Compound, Symmetry, Case, Method, Remark, Result, measured
rhombohedral perovskite lanthanum cobalt oxide, -, -, r²SCAN+U, -, energy of formation -2.54 eV per atom, "formation enthalpy -1232 kJ/mol (powder, 298.15 K, acid solution calorimetry)"
YAuSn, P63mc, holes, r²SCAN + SOC, "The undoped crystal's own electrons and holes change the coefficient by 10 μV/K or more up to 10²⁰ per cm³ at 300 K, up to 10²⁰ at 600 K and up to 10²⁰ at 900 K, and the second set's often at heavier doping and lower temperature too. Those values, of which some even have their sign reversed, hang on the overlap, and on giving electrons and holes the same relaxation time. r2SCAN can close a real gap. HSE06 gives these bands no gap", highest power factor over relaxation time (300 K) 0.65 ×10¹⁰ W/(m K² s); highest power factor over relaxation time (600 K) 1.4 ×10¹⁰ W/(m K² s); highest power factor over relaxation time (900 K) 4.5 ×10¹⁰ W/(m K² s), -
tetragonal FeMnS2, No. 115, -, r²SCAN+U+rVV10 and HSE06, -, strongest infrared line 264 cm-1; strongest infrared line's intensity 873 km/mol; total infrared intensity 1219 km/mol; highest polar longitudinal frequency 352 cm-1, -
rhombohedral ZnCaLi2F6, No. 146, -, r²SCAN, -, mean electron mass 0.64 electron masses, -
trigonal TiZr2Ba3O9, No. 164, "neutral O vacancy defect (next to 2 Zr), 30-atom cell, from the pure elements", r²SCAN+D3(BJ), -, defect formation energy 6.87 eV, -
BiOSe, I4/mmm, electrons, HSE06 + SOC, -, highest power factor over relaxation time (300 K) 11 ×10¹⁰ W/(m K² s); highest power factor over relaxation time (600 K) 33 ×10¹⁰ W/(m K² s); highest power factor over relaxation time (900 K) 57 ×10¹⁰ W/(m K² s), -
amorphous Si94Y6 oxide, -, -, a learned potential, -, density 2.322 g/cm³; number density 65.697 atoms/nm³; mean coordination of the cations 4.102, -
Cs3Er2I9, P63/mmc, -, r²SCAN+rVV10 and r²SCAN, -, strongest infrared line 156 cm-1; strongest infrared line's intensity 334 km/mol; total infrared intensity 793 km/mol; highest polar longitudinal frequency 168 cm-1, -
monoclinic CuPd8Mo2, No. 12, -, r²SCAN, -, volume 14.7 Å³ per atom, -
tetragonal Ga2NaBr3, No. 139, -, HSE06, -, calculated least direct gap 2.38 eV; calculated band gap with spin-orbit coupling 2.37 eV, -
hexagonal GaIrTa, No. 187, -, r²SCAN, -, states at Fermi level with spin-orbit coupling 0.36 per eV per atom, -
W3La on amorphous HfO2, -, -, r²SCAN with HSE06 band edges, a learned potential made the glass; doubtful, hole barrier 4.535 eV, -